Eu$_5$Ru$_2$O$_{12}$ (C2/m) by r2SCAN => volume 13.8 Å³/atom
Ba$_2$RuAgN (P4/mmm) by r2SCAN+rVV10 => daylight through a 10 nm film 39 %, width of hyperbolic range 0.21 eV, mean interband ε2 from 800 to 2500 nm 14
Ba2TeCl2 (P-3m1) by r2SCAN => lowest optical phonon at the zone centre (negative if imaginary) 62.18 cm⁻¹, mean lattice thermal conductivity at 300 K 2.734 W/(m K), lattice thermal conductivity across the c axis at 300 K 2.699 W/(m K), lattice thermal conductivity along the c axis at 300 K 2.803 W/(m K), mean lattice thermal conductivity at 300 K with a single isotope of each element 2.755 W/(m K)
BeGaAlO$_4$ (Pnma) by r2SCAN => density 4.70 g/cm³, energy above competing phases -11 meV/atom, cohesive energy 5.88 eV/atom
Ba$_3$LaFe$_2$O$_9$ (P-3m1) by r2SCAN+U => mean Bader basin volume (Ba) 22.0 Å³, mean Bader basin volume (La) 16.7 Å³, mean Bader basin volume (Fe) 6.9 Å³, mean Bader basin volume (O) 12.9 Å³
Fe2O(SO4)2·7H2O (P-1) by r2SCAN+U+rVV10 => bulk over shear modulus 1.85, longitudinal sound speed 4.38 km/s, transverse sound speed 2.46 km/s, mean sound speed 2.73 km/s, Debye temperature 385 K, minimum lattice thermal conductivity 1.2 W/(m K)
Ba5Pt2O9 (P321), C on O's site, site 3f at 0.15 0 0.5 by r2SCAN with HSE06 band edges => transition level above valence band (-1/-2) 3.32 eV, transition level below conduction band (-1/-2) 0.35 eV
LaNiAu (C2/m) by r2SCAN => permittivity at 633 nm (ε1) -2.1, permittivity at 633 nm (ε2) 19
Sr$_2$CaV$_2$O$_8$ (R-3m) by r2SCAN shifted to the HSE06 gap => refractive index at long wavelengths 1.96, electronic permittivity 3.83, refractive index at 589 nm 2.00, birefringence at long wavelengths 0.032, birefringence at 589 nm 0.033, Abbe number 32
BeGeAs2 (I-42d), (102) surface by r2SCAN+rVV10 => surface energy 1.12 J/m2
chalcopyrite BeSiP$_2$ by r2SCAN => bulk over shear modulus 1.31, longitudinal sound speed 9.05 km/s, transverse sound speed 5.57 km/s, mean sound speed 6.14 km/s, Debye temperature 716 K, minimum lattice thermal conductivity 1.7 W/(m K)
BaIr$_4$In$_2$Sn$_4$ (I-42m) by r2SCAN shifted to the HSE06 gap + spin-orbit coupling => theoretical onset above band gap 0.26 eV, onset of direct absorption at 10 per μm 1.06 eV, direct absorption at 589 nm 34 per μm, efficiency of an ideal solar cell 0.5 μm thick by direct absorption 1.0 %
Rb$_3$KMg$_2$H$_8$ (P-3m1) by r2SCAN => field gradient Vzz (K) -1.22 ×10²¹ V/m², field gradient's asymmetry (K) 0.00, quadrupole coupling size (K) 1.77 MHz, highest NQR line (K) 0.887 MHz, field gradient Vzz (Mg) -1.28 ×10²¹ V/m², field gradient's asymmetry (Mg) 0.00
LiMgPtGe (F-43m) by r2SCAN => contrast of the reflectance between polarisations at 633 nm 0 points, redness a* less yellowness b* 54.7
LiCr$_2$PaO$_8$ (I-4m2) by HSE06 => theoretical least direct gap 2.36 eV, theoretical band gap with spin-orbit coupling 2.28 eV
Sc$_5$Ag$_4$Cd (P4/mmm), in the unit cell of Sc$_5$Ag$_4$In by r2SCAN-L => density of states within about 0.2 eV of the Fermi level 0.860 states/eV per atom
Ca5Pt2Sb (I4/mcm) by r2SCAN => field gradient Vzz (Sb) 2.65 ×10²¹ V/m², field gradient's asymmetry (Sb) 0.00, quadrupole coupling size (Sb) 34.8 MHz, highest NQR line (Sb) 10.4 MHz
Y$_2$ScCu (P4mm) by r2SCAN => states at the Fermi level 0.93 per eV per atom
Li3AlAs2 (Ibam) by r2SCAN shifted to the HSE06 gap => refractive index at 589 nm (along a) 3.12, refractive index at 589 nm (along b) 3.12, refractive index at 589 nm (along c) 3.33
In2MoO6 (P42/mnm), (110) surface, ending in O over 2 O, from the bulk band edges by HSE06 => surface ionization energy 8.27 eV
HgZnO$_2$ (R-3m) by r2SCAN + spin-orbit coupling => valence spin splitting 0.00 meV, valence spin splitting coefficient α 0.00 eV Å, conduction spin splitting 0.00 meV, conduction spin splitting coefficient α 0.00 eV Å
Li3MgMnAl3O8 (R-3m) by r2SCAN+U => shear modulus 104 GPa, Young's modulus 256 GPa
YbVO$_4$ (I4$_1$/amd) by r2SCAN => bulk modulus 146 GPa; vs measured: bulk modulus 141 GPa (powder, high-pressure X-ray diffraction in methanol-ethanol)
interface between Y$_{0.7}$Zr$_{0.3}$O$_{1.65}$ and silicon by r2SCAN with hybrid band edges (remark: a learned potential made the glass; this method failed its lab check) => electron barrier 1.788 eV, hole barrier 3.127 eV
U$_2$ZrS$_5$ (Pnma) by r2SCAN => density 7.13 g/cm³
TmNiGe$_3$ (Cmmm) by r2SCAN => density 8.48 g/cm³
La$_3$B$_2$C$_2$N$_2$ (C2/m), ε$_{biax}$ = +1% in the (100) plane by PBEsol => volume 15.5 Å³/atom
hafnium(10-10)/niobium phosphide (001) interface by r2SCAN+rVV10 => shortest distance across 2.80 Å
C$_{12}$H$_{14}$Cl$_2$N$_2$Sn (P2$_1$/c) by r2SCAN+rVV10 => mean Bader basin volume (N) 13.9 Å³, mean Bader basin volume (H) 6.1 Å³, mean Bader basin volume (Sn) 13.9 Å³, mean Bader basin volume (C) 11.2 Å³, mean Bader basin volume (Cl) 32.5 Å³
CaPt$_3$O$_6$ (Cmmm), hydrogen at an interstitial site ($\mathrm{H_{i}}$), growth conditions most conducive to defect formation by r2SCAN with HSE06 band edges (remark: further charges may be stable) => formation energy with Fermi level in mid gap 0.94 eV
NiCu$_2$Au (I4/mmm) by r2SCAN => states at the Fermi level 0.48 per eV per atom
YRhAu$_2$(1 0 0) (I4/mmm), thickness t = 6.0 Å by PBEsol => surface energy 1.83 J/m2